Simulation summary

We ran HSEsol on AgCNS in C2/c and found that its calculated electronic band gap is 3.4 eV. Experiment gives AgCNS (C2/c) a band gap of 3.4 eV (powder, nanostructure, diffuse reflectance).